DFT results

Within hybrid DFT (HSE06), C6H4BrClO (P21/c) is found to have a calculated electronic band gap of 4.5 eV.
Within DFT (r2SCAN), tetragonal Ni2Sr3O6 (I4/mmm) is found to have a calculated electronic band gap of 0.0 eV.
triclinic Fe3Ca2O8 (P-1) was studied in GW (G₀W₀@r²SCAN), where its calculated electronic band gap equals 2.0 eV.
RbPaOS2 (P21/m) was studied in hybrid DFT (HSE06), where its calculated electronic band gap equals 3.5 eV.
tetragonal AgBa2SbO6 (I4/m) (-2.4% uniaxial deformation along [001]) was studied in SCAN0, where its calculated electronic band gap equals 2.8 eV.
Within DFT (r2SCAN), rhombohedral Cr3MnTl3Se8 (R-3m) is found to have a calculated electronic band gap of 0.0 eV.
cubic SnZrRa2O6 (Fm-3m) was studied in hybrid DFT (HSE06), where its calculated electronic band gap equals 5.5 eV.
Within revPBE, trigonal ZnMn2As2 (P-3m1) is found to have a calculated electronic band gap of 0.0 eV.
Within DSH, monoclinic ZnMg3SeTe3 (Cm) (biaxially strained by +0.75% in the (100) plane) is found to have a calculated electronic band gap of 3.1 eV.
Within hybrid DFT (HSE06), monoclinic LuCd4O10B3 (Cm) (geometry: r2SCAN) is found to have a calculated electronic band gap of 3.7 eV.
TlCoNbSe3 (P21/m) was studied in hybrid DFT (HSE06), where its calculated electronic band gap equals 0.9 eV.
Within hybrid DFT (HSE06), rhombohedral Al3GaInP5 (R3m) is found to have a calculated electronic band gap of 1.8 eV.
Within DFT (r2SCAN), orthorhombic Sn4FeLa2 (Amm2) is found to have a calculated electronic band gap of 0.0 eV.
tetragonal AlCd2CuTe4 (I-42m) was studied in DFT-LDA, where its calculated electronic band gap equals 0.8 eV.
Within hybrid DFT (HSE06), triclinic C6H9ClN4O5 (P-1) is found to have a calculated electronic band gap of 4.4 eV.
When LaVO4 (P21/c) is measured, the band gap is 3.4 eV (monoclinic monazite, powder, 300 K, diffuse reflectance). Within rVV10, LaVO4 (P21/c) is found to have a calculated electronic band gap of 3.4 eV.